r²SCAN predicts that YPdSn2 in P4/nmm has a DOS at EF with SOC of 0.46 per eV per atom. HSE gives TlAgScCl6 in C2 a calculated band-gap energy of 1.11 eV. r²SCAN gives Sc2NiCuC in P4/mmm a compression modulus of 130 GPa. r²SCAN gives MgTiIrIn in F-43m a Mg–In nearest-neighbor distance of 2.78 angstrom, a Mg–Ti nearest-neighbor distance of 2.78 angstrom and a Ti–Ir nearest-neighbor distance of 2.78 angstrom. PET-OMat-S (machine-learned potential) predicts that SrCa3S4 in P4/mmm (-1.5% [110] uniaxial strain) has a cell volume per atom of 24.3 A^3/atom. r2SCAN+rVV10 predicts that Cr(110) on Mg-ended MgB2(0001) (aluminium diboride structure) (remark: this method failed its lab check) has an ideal work of separation (W_sep) of 2.93 J m-2, a work of adhesion (capped at twice the metal surface energy) of 2.93 J m-2 and a Young's contact angle of 94 °. r2SCAN+rVV10 with HSE06 band edges gives a native Te interstitial in BaY2Te4 in Pnma (remark: further charges may be stable) a zero-phonon line energy E_ZPL for capture of a hole by the defect with charge -2 of 1.25 eV, a Franck-Condon shift dFC for capture of a hole by a center of charge -2 of 0.66 eV, an emission maximum assuming radiative hole capture by a center of charge -2 of 0.59 eV and a photoluminescence linewidth at room temperature for recombination of a valence-band hole with the defect in charge state -2 of 0.44 eV. r2SCAN+D3(BJ) predicts that an ultrathin sheet of TiSnSSe3 in Cm (1L) has a cleavage energy Ecl of 0.33 J m-2. r2SCAN+U gives Rb2NaPuCl6 in P21/c a local magnetic moment on Pu of 4.71 Bohr magnetons. In experiments on InGaS3 (P61), the band gap is 2.73 eV (imaging spectroscopic ellipsometry). HSE06+D3(BJ) gives InGaS3 in P21/m a calculated band-gap energy of 2.81 eV. r2SCAN+rVV10 predicts that the Sb2Te(0001) [P-3m1]/TiO2(100) [P42/mnm] interface (remark: this method failed a lab check: work of separation) has a separation work of 0.27 J m-2. r2SCAN+rVV10 gives MoTeSe in R3m (at 300 kelvin) a 50% thermal conductivity accumulation frequency at 100 nm grain size of 73 cm⁻¹ and a 90% thermal conductivity accumulation frequency at 100 nm grain size of 120 cm⁻¹.